Calculated properties

2H-WTe2 (P63/mmc), +1.6% uniaxial strain along [0001], other dimensions held by r2SCAN+rVV10 (remark: without LO-TO splitting) => top zone-centre optical mode 246 cm⁻¹
WZ indium monoarsenide, uniaxially strained by +2% along [11-20] by DFT (PBEsol) (remark: without LO-TO splitting) => top zone-centre optical mode 210 cm⁻¹ [expt.: InAs (P63mc): highest zone-centre phonon 217.2 cm⁻¹ (nanostructure, 78 K, Raman scattering)]
Cs<sub>2</sub>AgBr (No. 160) by DFT (PBEsol) (remark: without LO-TO splitting) => top zone-centre optical mode 78 cm⁻¹
zinc-blende gallium monoarsenide, shear strain of +2.25% between the [001] and [110] directions by bond-order (force field) (remark: without LO-TO splitting) => top zone-centre optical mode 306 cm⁻¹ [expt.: unstrained GaAs (F-43m): highest zone-centre phonon 268.2 cm⁻¹ (far-infrared ellipsometry)]
Cd<sub>2</sub>Zn<sub>2</sub>STe<sub>3</sub> (No. 6), lattice fixed to that of Hg<sub>2</sub>Zn<sub>2</sub>STe<sub>3</sub> by DFT (PBEsol) (remark: without LO-TO splitting) => top zone-centre optical mode 246 cm⁻¹
H-type lanthanum pyrosilicate (No. 2), uniaxially strained by +1.5% along [010] by r2SCAN meta-GGA (remark: without LO-TO splitting) => top zone-centre optical mode 1027 cm⁻¹
VCu<sub>3</sub> (No. 221) by HSE06 hybrid DFT (remark: without LO-TO splitting) => top zone-centre optical mode 246 cm⁻¹
Tl<sub>2</sub>SnSTe<sub>2</sub> (No. 156) by rev-vdW-DF2 (remark: without LO-TO splitting) => top zone-centre optical mode 152 cm⁻¹
LaScGeO5 (C2/c) by r2SCAN meta-GGA (remark: without LO-TO splitting) => top zone-centre optical mode 790 cm⁻¹
LiZrSe2 (P-3m1), +1.5% uniaxial strain along [0001] by HSEsol (remark: without LO-TO splitting) => top zone-centre optical mode 322 cm⁻¹
Ga<sub>2</sub>InAsSb<sub>2</sub> (No. 44), +4.5% axial strain along [001] at fixed cross-section by N12 (remark: without LO-TO splitting) => top zone-centre optical mode 215 cm⁻¹
Nb<sub>4</sub>W<sub>5</sub> (No. 12) by PET-OMat-S (machine-learned potential) (remark: without LO-TO splitting) => top zone-centre optical mode 245 cm⁻¹
K2AuTaS4 (Fddd) by r2SCAN+rVV10 (remark: has imaginary modes; without LO-TO splitting) => top zone-centre optical mode 430 cm⁻¹
Ca<sub>8</sub>Cd<sub>3</sub>Ag (No. 89) by PET-MAD-S 1.6 (machine-learned potential) (remark: without LO-TO splitting) => top zone-centre optical mode 168 cm⁻¹
NaCuAl<sub>2</sub>Se<sub>4</sub> (No. 82) by PET-MAD-S 1.6+D3(BJ) (machine-learned potential) (remark: without LO-TO splitting) => top zone-centre optical mode 369 cm⁻¹
C<sub>8</sub>H<sub>7</sub>Cl<sub>4</sub>N<sub>2</sub>O<sub>2</sub> (No. 11) by r2SCAN+D3(BJ) (remark: without LO-TO splitting) => top zone-centre optical mode 3522 cm⁻¹
MgCdZnS<sub>3</sub> (No. 186) by PET-OMAD-S (machine-learned potential) (remark: without LO-TO splitting) => top zone-centre optical mode 394 cm⁻¹
Mg<sub>2</sub>ScPd<sub>2</sub> (No. 12) by PET-MAD-S 1.6 (machine-learned potential) (remark: without LO-TO splitting) => top zone-centre optical mode 280 cm⁻¹
Pd5Ni2 (I4/mmm) by DFT (PBEsol) (remark: without LO-TO splitting) => top zone-centre optical mode 257 cm⁻¹
NiAu<sub>2</sub>Zn (No. 119) by DFT (PBEsol) (remark: without LO-TO splitting) => top zone-centre optical mode 184 cm⁻¹
ordered Zr<sub>2.5</sub>Ti<sub>0.5</sub>Sn (No. 139), shear strain of +1.5% between the [001] and [110] directions by DFT (PBEsol) (remark: without LO-TO splitting) => top zone-centre optical mode 212 cm⁻¹
Al5As3Sb2 (Imm2), +2% biaxial strain in the (001) plane by r2SCAN meta-GGA (remark: without LO-TO splitting) => top zone-centre optical mode 348 cm⁻¹
In<sub>4</sub>AlP<sub>4</sub>Sb (No. 44) by GFN1-xTB (tight binding) (remark: without LO-TO splitting) => top zone-centre optical mode 368 cm⁻¹
Nb<sub>6</sub>Pt<sub>7</sub> (No. 166) by r2SCAN meta-GGA (remark: without LO-TO splitting) => top zone-centre optical mode 269 cm⁻¹
ZrNiBi (No. 216) by r2SCAN meta-GGA (remark: without LO-TO splitting) => top zone-centre optical mode 187 cm⁻¹
infinite-layer SrCuO<sub>2</sub> (No. 123), uniaxially strained by +2.25% along [100] by r2SCAN meta-GGA (remark: without LO-TO splitting) => top zone-centre optical mode 539 cm⁻¹ [expt.: unstrained SrCuO2 (Cmcm): highest zone-centre phonon 580 cm⁻¹ (single crystal, polarized far-infrared reflectivity fit)]
Sr<sub>2</sub>MnN<sub>3</sub> (No. 2) by r2SCAN meta-GGA (remark: without LO-TO splitting) => top zone-centre optical mode 838 cm⁻¹
Co(VO)<sub>2</sub>(PO<sub>4</sub>)<sub>2</sub>·4H<sub>2</sub>O (No. 2) by r2SCAN+U (remark: without LO-TO splitting) => top zone-centre optical mode 3518 cm⁻¹
CBrN (P4/nmm), at 1 GPa by DFT-LDA (remark: without LO-TO splitting) => top zone-centre optical mode 2209 cm⁻¹ [expt.: CBrN (Pmmn) at ambient pressure: highest zone-centre phonon 2190 cm⁻¹ (polycrystal, 78 K, Raman)]
Heusler Co<sub>2</sub>ZrAl by r2SCAN meta-GGA (remark: without LO-TO splitting) => top zone-centre optical mode 318 cm⁻¹
Zn<sub>4</sub>SSe<sub>2</sub>Te (No. 115) by DFT (PBEsol) (remark: without LO-TO splitting) => top zone-centre optical mode 284 cm⁻¹
Cs<sub>2</sub>WO<sub>2</sub>S<sub>2</sub> (No. 15) by DFT (PBEsol) (remark: without LO-TO splitting) => top zone-centre optical mode 887 cm⁻¹